{"formula": "Hf2OsIn3", "sg": "P63/mmc", "xc": "DFT (LDA)", "DOS within ~0.4 eV of EF [states/eV per atom]": 0.679}
{"formula": "SiO2(100) (P41212)/cubic InP(110)", "xc": "r2SCAN+rVV10", "shortest distance across the interface [Å]": 1.67}
{"formula": "hexagonal O3S4Sr3V2", "sg": "P63", "xc": "DFT-r2SCAN", "net magnetization [μ_B/atom]": 0.17}
{"formula": "hexagonal Hf6PtSb2", "sg": "P-62m", "xc": "DFT-r2SCAN", "K0 [GPa]": 137}
{"formula": "orthorhombic InZn5Zr6", "sg": "Immm", "xc": "DFT-r2SCAN", "number of electrons in occupied 4d states per Zr atom": 3.4, "EF-referenced center of mass of the occupied Zr 4d partial DOS [eV]": -1.88, "number of electrons in occupied 3d states per Zn atom": 9.9, "EF-referenced center of mass of the occupied Zn 3d partial DOS [eV]": -7.46, "number of electrons in occupied 5s states per In atom": 1.2, "EF-referenced center of mass of the occupied In 5s partial DOS [eV]": -6.49}
{"formula": "monoclinic AgP2SmZn", "sg": "P2/m", "xc": "DFT-HSE06", "formation enthalpy [eV/atom]": -0.83}
{"formula": "tetragonal TiAl3(001)/hexagonal MoSe2(0001)", "xc": "r2SCAN+rVV10", "remark": "this method failed a lab check: work of separation", "work of separation W_sep [J m⁻²]": 0.994}
{"formula": "monoclinic CuInMo2O8", "sg": "C2/c", "xc": "DFT-r2SCAN", "rms atomic displacement of copper per Cartesian direction at 298 K [Å]": 0.098, "rms atomic displacement of indium per Cartesian direction at 298 K [Å]": 0.074, "rms atomic displacement of molybdenum per Cartesian direction at 298 K [Å]": 0.067, "rms atomic displacement of oxygen per Cartesian direction at 298 K [Å]": 0.086}
{"formula": "orthorhombic B4Sn2Ti3", "sg": "Immm", "xc": "DFT-r2SCAN", "crystallographic density Dx [g/cm^3]": 5.89, "E_compound − E_competing phases [meV per atom]": 147, "E_coh [eV/atom]": 5.72, "D(EF) [per eV per atom]": 0.30}
{"formula": "trigonal AgCsFe2I8", "sg": "P-3", "xc": "r2SCAN+U+rVV10 shifted to the HSE06 gap", "static refractive index n(0)": 2.29, "ε∞": 5.22, "real refractive index (589 nm)": 3.10, "Δn(λ → ∞)": 0.032, "Δn(589 nm)": 0.378, "direct absorption edge (α = 1 μm⁻¹) [eV]": 1.99}
{"formula": "tetragonal GeLi2S4Sr", "sg": "I-42m", "xc": "an optimally tuned hybrid (PBE-based)", "tuned short-range exact-exchange mixing parameter [%]": 33.1, "Wannier spread Ω of the orbital used for tuning [Å²]": 2.14}
{"formula": "Sc2OsIr", "sg": "Fm-3m", "case": "(111) surface", "xc": "DFT-r2SCAN", "work function Φ [eV]": 3.89}
{"formula": "tetragonal Au14CuMg", "sg": "P4/mmm", "xc": "DFT-r2SCAN", "remark": "metallic, and in good metals electrons carry most of the heat", "Pugh's ratio B/G": 7.27, "longitudinal acoustic velocity [km/s]": 3.18, "transverse acoustic velocity [km/s]": 1.08, "vm [km/s]": 1.23, "θD [K]": 142, "minimum lattice contribution to the thermal conductivity [W/m·K]": 0.45}
{"formula": "monoclinic GeOSe", "sg": "C2", "xc": "r2SCAN+rVV10", "effective electron mass at 6° to the c direction [m_e]": 0.30, "electron effective mass m* along a direction tilted 6° from the reciprocal axis a* [m_e]": 0.74, "electron effective mass along [010] [m_e]": 1.2}
{"formula": "Ta2Nb4C3As3", "sg": "C2/c", "xc": "DFT-r2SCAN", "Drude plasma frequency [eV]": 4.54, "√⟨v_F²⟩ [×10⁵ m/s]": 5.96, "bulk resistivity × electron mean free path [×10⁻¹⁶ Ω m²]": 14.8, "minimum plasma frequency [eV]": 4.37, "highest plasma frequency ωp in any direction [eV]": 4.78, "ρλ product along the best axis [×10⁻¹⁶ Ω m²]": 14.0}
{"formula": "rutile TiO2", "sg": "P42/mnm", "case": "Ga on Ti's site next to Mg on Ti's site", "xc": "DFT-HSE06", "remark": "sensitive to the host's soft mode", "complex binding energy (positive if bound) for EF = Ev + Eg/2 [eV]": 0.07, "complex binding energy (positive if bound) for Fermi level at the host's own trapped electron's level [eV]": 0.07}
{"formula": "alpha-cristobalite germanium oxide", "xc": "PET-OMat-S (machine-learned potential)", "volume [Å3/atom]": 15.7, "experimental value": "GeO2 (P42/mnm): volume = 9.22 Å³/atom (diffraction)"}
{"formula": "orthorhombic In3Ir5", "sg": "Cmmm", "xc": "DFT-r2SCAN", "Drude plasma frequency [eV]": 3.75, "√⟨v_F²⟩ [×10⁵ m/s]": 3.69, "bulk resistivity × electron mean free path [×10⁻¹⁶ Ω m²]": 13.9, "minimum plasma frequency [eV]": 2.88, "highest plasma frequency ωp in any direction [eV]": 4.33, "ρλ product along the best axis [×10⁻¹⁶ Ω m²]": 10.5}
{"formula": "Hg3CdTe4", "sg": "P-43m", "xc": "QSGW", "Eg^dir (QSGW) [eV]": 0.45}
{"formula": "tetragonal AlMo2Ru4Si5", "sg": "I4/mmm", "xc": "DFT-PBEsol", "DOS within ~0.4 eV of EF [states/eV per atom]": 0.525, "Voigt–Reuss–Hill shear modulus [GPa]": 102.0, "Young's modulus (Voigt–Reuss–Hill average) [GPa]": 269.6, "C11 [GPa]": 380.0, "C12 [GPa]": 205.7, "C13 [GPa]": 169.7}
{"formula": "AuInGeSe2S2", "sg": "C2", "case": "+0.8% uniaxial strain along [100]", "xc": "DFT-PBEsol", "conduction-band effective mass [m_e]": 0.10}
{"formula": "Fe2Rh", "sg": "Cmmm", "xc": "DFT-r2SCAN", "theoretical energy band gap [eV]": 0.00}
{"formula": "hexagonal ordered Hf0.25Ti0.75", "sg": "P63/mmc", "xc": "DFT-r2SCAN", "net magnetization [μ_B/atom]": 0.00}
{"formula": "cubic Ca3PtSr", "sg": "Pm-3m", "xc": "DFT-r2SCAN", "formation enthalpy [eV/atom]": -0.48}
{"formula": "triclinic C7H4N3OTl", "sg": "P-1", "xc": "r2SCAN+rVV10", "C45 [GPa]": -3.4, "C46 [GPa]": 1.6, "C56 [GPa]": 1.4}
{"formula": "FeCuSn4", "sg": "I4/mcm", "xc": "DFT-r2SCAN", "number of electrons in occupied 5p states per Sn atom": 2.6, "EF-referenced center of mass of the occupied Sn 5p partial DOS [eV]": -3.68}
{"formula": "Fm-3m CdF2(111) on Fd-3m Si(111)", "xc": "r2SCAN+rVV10 with HSE06 band edges", "VBO (CdF2 − Si) [eV]": -4.56, "CBO (CdF2 − Si) [eV]": -0.450, "experimental value": "the interface of Si with CdF2: conduction band offset = 0.6 eV (Si's edge is the higher, film, across a thin CaF2 layer on Si(111), XPS)"}
{"formula": "orthorhombic MoRhTi3", "sg": "Cmcm", "xc": "DFT-r2SCAN", "K0 [GPa]": 140}
{"formula": "LiPbAcTe3", "sg": "P21/m", "xc": "r2SCAN+rVV10", "volume [Å3/atom]": 33.9}
{"formula": "hexagonal cupric sulfide (CuS)", "sg": "P63mc", "xc": "rSCAN", "DOS within ~0.2 eV of EF [states/eV per atom]": 0.766, "mean Fermi speed [10⁵ m/s]": 4.358}
{"formula": "rhombohedral As4Ba8Br3Cl", "sg": "R-3m", "xc": "r2SCAN+rVV10", "hull distance [meV per atom]": 2, "E_coh [eV/atom]": 4.16, "crystallographic density Dx [g/cm^3]": 4.62}
{"formula": "FrAgGeO3", "sg": "C2/m", "xc": "DFT-r2SCAN", "conduction-band effective mass [m_e]": 0.55}